DFT results

- La2AlCrO6 [C2/m], at 300 K: r2SCAN+U lattice thermal conductivity along the a axis 4.8 W/m·K, lattice contribution to the b-axis thermal conductivity 5.8 W/m·K, c-axis lattice thermal conductivity 6.2 W/m·K
- Na2HgGeO4 [Pmn21]: r2SCAN meta-GGA Vzz(Na) -0.75 ×10²¹ V/m², EFG asymmetry parameter η at the Na site 0.56, magnitude of the Na quadrupole coupling constant 1.88 MHz, highest nuclear quadrupole resonance frequency of sodium 0.987 MHz, Vzz(Ge) -1.66 ×10²¹ V/m², EFG asymmetry parameter η at the Ge site 0.42
- 15R-barium manganese trioxide [R-3m, no. 166]: r2SCAN+U K/μ 2.17, compressional wave velocity 5.39 km/s, vt 2.88 km/s, average speed of sound 3.22 km/s, Debye temperature TD 405 K, minimum lattice contribution to the thermal conductivity 1.1 W/m·K [measured: Debye temperature 358 K (15R hexagonal perovskite, ceramic, calorimetric, relaxation calorimetry)]
- La2Cu4ZnAl3 [P-4m2, no. 115]: r2SCAN meta-GGA plasma frequency ωp 4.16 eV, Fermi-surface rms average of vF 4.11 ×10⁵ m/s, ρλ 13.0 ×10⁻¹⁶ Ω m², plasma frequency along the direction where it is lowest 3.39 eV, max. plasma freq. 4.50 eV, resistivity scaling figure of merit ρλ for the best axis 11.2 ×10⁻¹⁶ Ω m²
- (110)-oriented BaAl2SiS6 surface [P1, no. 1]: r2SCAN meta-GGA surface formation energy 0.53 J/m²
- ruthenium(IV) sulfide (RuS2) [P4_2/mnm, no. 136]: DFT (PBEsol) wavenumber of the lowest-lying optical phonon at the Brillouin zone centre (negative if imaginary) -53.43 cm-1
- MgScCu2 [Fm-3m]: DFT-LDA mean atomic volume 15.0 Å³/atom
- Ni-Y amorphous alloy (50 at.% Y, balance Ni): r2SCAN meta-GGA (remark: a learned potential made the glass) mass density 6.03 g cm⁻³
- Rh2PdSi [Pnma]: r2SCAN meta-GGA enthalpy of formation -0.52 eV/atom
- (110)-oriented Bi12NiO20 surface [I23, no. 197], a half layer of Bi termination above 3 O: r2SCAN meta-GGA atom-projected moment m of the O atoms closest to the surface 0.02 μ_B, atom-projected moment m of the Ni atoms closest to the surface 1.92 μ_B
- (111)-oriented Mn3Rh surface [Pm-3m, no. 221], 4.1 Å film: HISS DOS within ~0.2 eV of EF 0.653 states/eV per atom
- lanthanum carbonate fluoride (La(CO3)F) [P-62m, no. 189]: r2SCAN meta-GGA (remark: has imaginary modes) maximum imaginary frequency in the phonon spectrum (given as negative) -38 cm-1, phonon cutoff frequency 1601 cm-1, frequency of the uppermost LO branch as q → 0 1596 cm-1
- LiAg5F6 [C2/m, no. 12]: r2SCAN meta-GGA Ag 4d orbital occupancy per atom 9.9, DOS-weighted average of E − E_VBM over occupied Ag 4d states -1.54 eV, F 2p orbital occupancy per atom 5.7, DOS-weighted average of E − E_VBM over occupied F 2p states -3.81 eV
- CrFe2B4 [Immm]: r2SCAN meta-GGA shear modulus 191 GPa, modulus of elasticity 456 GPa, lateral contraction ratio ν 0.19, ρ 6.24 g cm⁻³, K 243 GPa, universal anisotropy index A^U 0.16
- Cu2HgGeSe2Te2 [Fmm2]: r2SCAN meta-GGA DOS within ~0.2 eV of EF 0.076 states/eV per atom
- CdZnSn2Sb4 [I-4, no. 82], sulfur at an interstitial site (S_i): the study of a defect (r2SCAN+rVV10, against HSE06's band edges) energy of formation of the defect with the Fermi energy at the gap centre, in the growth limit that favours it 2.25 eV, interstitial E_f at EF = Eg/2 (elemental chemical potential) 0.62 eV
- Fe3Pt [Fm-3m, no. 225]: r2SCAN meta-GGA magnetization 2.11 T, spin polarization at the Fermi level -54 % [measured: Fe0.75Pt0.25 (Pm-3m): saturation moment per atom 2.15 μB]
- Ba3SrMg2Si4O14 [Cm, no. 8]: vdW-DF-C09 (remark: doubtful: it includes the strain energy of another functional's geometry) enthalpy of formation -3.17 eV/atom
- RhOF [Pmmn]: r2SCAN+rVV10 Vzz(Rh) 1.61 ×10²¹ V/m², EFG asymmetry parameter η at the Rh site 0.13, Vzz(O) -3.16 ×10²¹ V/m², EFG asymmetry parameter η at the O site 0.73, magnitude of the O quadrupole coupling constant 1.96 MHz, highest nuclear quadrupole resonance frequency of oxygen 0.541 MHz
- alumotantite (aluminum orthotantalate): an optimally tuned hybrid (PBE-based) optimally tuned short-range exact-exchange fraction 27.1 %, Wannier function spread (tuning orbital) 1.00 Å²
- La11Co4Ga9 [Cmmm]: r2SCAN meta-GGA nearest-neighbour La–Co distance 2.61 Å, nearest-neighbour Co–Ga distance 2.67 Å, nearest-neighbour La–Ga distance 3.18 Å
- CeHgV2O8 [I-4m2, no. 119]: r2SCAN meta-GGA average Bader charge of Ce 2.50 e, average Bader charge of Hg 1.28 e, average Bader charge of V 2.26 e, average Bader charge of O -1.04 e
- RbI(110) [Fm-3m] on top of GeTe(11-20) [R3m]: r2SCAN+rVV10 ideal work of separation (W_sep) 0.257 J/m², minimum atom–atom distance between film and substrate 3.30 Å, interface dipole -0.822 eV
- BaTa2O6 [P-31m], Ba and Ta on each other's sites, charge: 0: r2SCAN meta-GGA (remark: ends as another defect, in which an exchanged atom lies far from the site that it was given) swap energy ΔE_swap for two nearby atoms 5.97 eV
- LaNi3PdGa [P2/m, no. 10]: r2SCAN meta-GGA magnitude of the Pd quadrupole coupling constant 178 MHz, highest nuclear quadrupole resonance frequency of palladium 48.7 MHz, Vzz(Ga) 7.26 ×10²¹ V/m², EFG asymmetry parameter η at the Ga site 0.49, magnitude of the Ga quadrupole coupling constant 30.0 MHz, highest nuclear quadrupole resonance frequency of gallium 15.6 MHz
- TlMnF6 [P-1]: r2SCAN+SOC orbital contribution to the Mn magnetic moment with spins oriented along [−0.75 1 −0.66] -0.031 μ_B
- AmAt2·2H2O [C2/c]: HSE06 hybrid DFT calculated min. direct gap 1.81 eV
- SrMg2CrH8 [P-3m1, no. 164]: r2SCAN+SOC spin-only magnetisation 0.19 T
- La2Rh4GaSb3 [P-4m2, no. 115]: r2SCAN meta-GGA magnetization M 0.07 μB/atom
- Ca6TaO8 [Fm-3m, no. 225]: r2SCAN meta-GGA ε1 at 633 nm 2.0, ε2 at 633 nm 0.08
- Sn2GeSi [P-4m2, no. 115]: r2SCAN meta-GGA (remark: doubtful: the gap is so narrow that the bands may be inverted) direction-averaged hole mass mh (harmonic mean) 0.043 m0
- HfRhBi [F-43m, no. 216], electron transport: HSE06+SOC thermopower at 900 K for a doping level of 1e+18 cm⁻³ -387 uV/K, thermopower at 900 K for a doping level of 1e+19 cm⁻³ -358 uV/K, thermopower at 900 K for a doping level of 1e+20 cm⁻³ -213 uV/K, thermopower at 900 K for a doping level of 1e+21 cm⁻³ -145 uV/K